| crystal | space group | system | theory | remark | result | expt. |
|---|---|---|---|---|---|---|
| C6H12N2PdS4 | P-1 | -2% biaxial strain in the (100) plane | HSE06+D3 | - | a-axis lattice constant 6.597 Å; lattice parameter b 6.891 Å; unit-cell parameter c 7.449 Å; ρ 2.034 g/cm3; average distance from each atom to its closest neighbor 1.274 Å; shortest Pd–X distance (X in the first shell) 2.308 Å | C6H12N2PdS4 (P-1): a = 6.482, b = 7.034, c = 7.68 Å (295 K, X-ray diffraction, on the paper's own axes) |
| ZrAlSi | Cmcm | - | r²SCAN | - | atomic volume 16.9 Å³ per atom | - |
| wurtzite-stannite Cu2CdGeS4 | Pmn2_1 | Cr replacing Cu | r2SCAN with HSE06 band edges | - | number of unpaired electrons in the +1 charge state 4; number of unpaired electrons in the 0 charge state 5 | - |
| Mg2AlTaN4 | Pmn2_1 | - | r²SCAN | - | square root of the per-axis mean-square displacement (MSD) of Mg at 298 K 0.073 Å; square root of the per-axis mean-square displacement (MSD) of Al at 298 K 0.064 Å; square root of the per-axis mean-square displacement (MSD) of Ta at 298 K 0.056 Å; square root of the per-axis mean-square displacement (MSD) of N at 298 K 0.070 Å | - |
| Mg3Sb2As4 | C2/c | - | r2SCAN+rVV10 | - | magnetization M 0.00 Bohr magnetons per atom | - |
| Ca2NiVO6 | P21/m | - | r2SCAN+U | - | abs(C_Q) for V 4.31 MHz; position of the highest-frequency peak in the vanadium NQR spectrum 0.922 MHz | - |
| Pt2Si/Si (001) metal-semiconductor junction, with In segregation | - | - | r²SCAN | - | areal energy density of the interface 0.65 J/m2 | - |
| MgHg2Zn5Te8 | P3m1 | - | GGA-PBEsol | - | atomic volume 30.2 Å³ per atom | - |
| I-43m Ca4Al6O13 (100) on I-4m2 KGa3 (112) | - | - | r2SCAN+rVV10 with HSE06 band edges | - | valence band lineup (Ca4Al6O13 measured from KGa3) -4.51 eV; conduction band lineup (Ca4Al6O13 measured from KGa3) 0.57 eV | - |
| C8H20Cl2CoN4O4 | P-1 | - | HSE | - | calculated E_g^dir 4.40 eV | - |
| CaPb3S4 | Cmmm | - | r2SCAN+rVV10 | - | E_above_hull 15 meV per atom; cohesion energy 4.09 eV/atom; ρ 6.43 g/cm3; energy of formation including the spin-orbit interaction -1.017 eV/atom | - |
| GaTe | R-3m | - | HSE06 + spin-orbit coupling | - | intrinsic charge-carrier density (n_i, 600 K) 2.4e+16 cm⁻³; intrinsic charge-carrier density (n_i, 900 K) 4.5e+17 cm⁻³ | - |
| Y4CON2 | R-3m | - | GGA-PBEsol | the magnetic order is undecided | magnetization M 0.03 Bohr magnetons per atom | - |
| GdIrBr6 | C2 | - | r2SCAN+rVV10 | - | E_above_hull 50 meV per atom; cohesion energy 3.80 eV/atom; ρ 5.81 g/cm3; energy of formation including the spin-orbit interaction -1.201 eV/atom | - |
| C7H12Cl3CuNO | P-1 | - | r2SCAN+rVV10 | - | electron occupation of the 2p subshell per nitrogen atom 3.4; centroid of the occupied N 2p PDOS (E_VBM = 0) -6.77 eV; electron occupation of the 1s subshell per hydrogen atom 0.6; centroid of the occupied H 1s PDOS (E_VBM = 0) -5.55 eV; electron occupation of the 3d subshell per copper atom 9.3; centroid of the occupied Cu 3d PDOS (E_VBM = 0) -1.86 eV | - |
| Mo3Ge | Pm-3m | - | GGA-PBEsol | - | atomic volume 15.0 Å³ per atom | - |